compound	symmetry	case	method	result	lab value
trigonal potassium hexafluoroniobate (KNbF6)	No. 163	compare: structure	PBE	V_atom (PBE) 24.52 Å^3/atom; energy of formation calculated with the PBE functional -3.184 eV per atom	KNbF6 (P-4c2): volume 16.85 Å³/atom (diffraction)
orthorhombic sulfur (S)	No. 65	(001) surface, film thickness 15.5 Å	PBE+D3(BJ)	surface energy 0.34 J/m2	-
DyRu2P2	I4/mmm	-	r²SCAN	formation enthalpy -1.14 eV per atom	-
paramontroseite vanadium dioxide	-	-	r²SCAN	largest local moment 0.85 μB; magnetization 0.37 T; abs(P(E_F)) 100 %; energy of the lowest non-ferromagnetic order relative to the ferromagnetic state 14 meV per magnetic atom	-